Calculated properties

Crystal	Space group	System	Theory	Mean atomic volume [Å³/atom]	expt.
WMo<sub>2</sub>O<sub>6</sub>	P4<sub>2</sub>nm, tetragonal	-	r²SCAN+U	12	-
hexagonal La2O3	P-3m1	+1.2% biaxial strain in the (0001) plane	GGA-PBEsol	16	unstrained La2O3 (Ia-3): volume = 18.62 Å³/atom (diffraction)
ScInN2	P4/nmm	-	GGA-PBEsol	12	-
bismuth oxyselenide (Bi<sub>2</sub>O<sub>2</sub>Se)	I4/mmm, tetragonal	-	PET-OMAD-S (machine-learned potential)	18	volume = 18.49 Å³/atom (diffraction)
BaLuTe<sub>2</sub>	R-3m, rhombohedral	-	r²SCAN+rVV10	34	-
KZnAs	P63/mmc	-	r²SCAN	26	volume = 26.43 Å³/atom (diffraction)
K3AuO	Pm-3m	-	r²SCAN	29	volume = 28.78 Å³/atom (diffraction)
Ca<sub>3</sub>Pt<sub>2</sub>AuAs<sub>3</sub>	P-6m2, hexagonal	-	r²SCAN+rVV10	21	-
Li2TiSiO5	P-1	-	r²SCAN	10	-
beryllium diboride (BeB<sub>2</sub>)	F-43m, cubic	-	GGA-PBE	7	-
Li	Im-3m	-	GGA-PBE	20	volume = 21.61 Å³/atom (293 K, diffraction)
CsIrP	P4/nmm, tetragonal	-	vdW-DF3-opt2	31	-
ordered LiTa<sub>0.5</sub>Nb<sub>0.5</sub>O<sub>3</sub>	R3, rhombohedral	-	GGA-PBEsol	11	-
w-BN	P63mc	-	SCAN	6	BN (F-43m): volume = 5.91 Å³/atom (diffraction)
Sr<sub>2</sub>VWO<sub>6</sub>	I4/m, tetragonal	-	r²SCAN+rVV10	12	-
SrZnAsF	P4/nmm, tetragonal	-	r²SCAN	19	-
Tm<sub>4</sub>RuHg<sub>2</sub>Tl	P4/mmm, tetragonal	-	GGA-PBEsol	22	-
PtAu	R-3m, rhombohedral	-	EAM (force field)	16	-
RbPtP	P2<sub>1</sub>3, cubic	-	r²SCAN	24	-
Ta<sub>4</sub>RhB<sub>4</sub>	Immm, orthorhombic	-	GGA-PBE	12	-
InTe	Fm-3m	-	r²SCAN	30	volume = 29.22 Å³/atom (diffraction)
AgTcO4	Pmn21	-	r²SCAN	15	AgTcO4 (I41/a): volume = 13.84 Å³/atom (100 K, diffraction)
B2 RhAl	Pm-3m	-1% uniaxial strain along [111]	r²SCAN	13	-
Na<sub>2</sub>HgSnS<sub>4</sub>	Pc, monoclinic	-	r²SCAN+rVV10	27	-